DFT results

Rb5AsS4F2 (Amm2); hybrid DFT (HSE06); calculated Eg: 3.21 eV
ZnAl2O4 spinel (Fd-3m); r²SCANh; calculated Eg: 5.79 eV
Rb3PaSe8 (I-42m); hybrid DFT (HSE06); calculated Eg: 2.21 eV
Ta2Mo3Ni (R-3m), at the lattice parameters of Ta2V3Ni; rSCAN; calculated Eg: 0.00 eV
Zr2NiCu (010) (P2_1/m), 8.3 Å thick layer; HSEsol+SOC; calculated Eg: 0.00 eV
SrMgHgN2 (I4mm); HSE12s; calculated Eg: 0.99 eV
NaCl-type ZrS, spin polarisation off; DFT (r2SCAN); calculated Eg: 0.00 eV; vs measured: ZrS (NaCl type, Fm-3m): band gap 0 eV (a metal, no gap)
ordered Cd0.4Zn0.6S0.2Se0.8 (R3m), under biaxial strain of -4.5% in the (11-20) plane, other dimensions fixed; HISS; calculated Eg: 2.52 eV
KBe2InF8 (C2/m); hybrid DFT (HSE06); calculated Eg: 7.34 eV
In2MoO6 (I-42m); r²SCAN0; calculated Eg: 4.62 eV
PtMg7 (Fm-3m); hybrid DFT (HSE06); calculated Eg: 0.00 eV
Co2Ni5Ir2 (P-1); DFT (r2SCAN); calculated Eg: 0.00 eV
BaCaPI (R3m); hybrid DFT (HSE06); calculated Eg: 2.13 eV
Hf4Ag3Au5 (I4mm), at the lattice parameters of Ti4Ag3Au5; DFT (PBEsol); calculated Eg: 0.00 eV
BaHgSe2 (Pmc21); an optimally tuned hybrid with spin-orbit coupling; calculated Eg: 1.83 eV; vs measured: band gap 1.56 eV (optical diffuse reflectance spectroscopy)
ordered Ba0.375Sr0.625MoO3 (P222); hybrid DFT (HSE06); calculated Eg: 1.05 eV
2H-WS2, under uniaxial strain of +3% in the [11-20] direction; HSE06+D3(BJ); calculated Eg: 1.40 eV; vs measured: WS2 (layered van der Waals crystal, P63/mmc): band gap 1.4 eV (300 K, ionic liquid-gated ambipolar transistor transfer curves)
Al8SnO14 (C2/m); hybrid DFT (HSE06); calculated Eg: 4.00 eV
La2CrAlO6 (P4/mmm); HISS (remark: not the ground state); calculated Eg: 4.44 eV
Ca3AgAl3Sn2 (P-62m); DFT (PBEsol); calculated Eg: 0.00 eV
RbNbSeS (P6_3mc); r²SCAN+rVV10; calculated Eg: 0.95 eV
BaV2O6·H2O (P2_12_12_1), r2SCAN-optimized structure; PBE0; calculated Eg: 5.51 eV
CaMg4ZnN4 (P-31m); hybrid DFT (HSE06); calculated Eg: 2.66 eV
NiCu15 (P-6m2); HSE12s; calculated Eg: 0.00 eV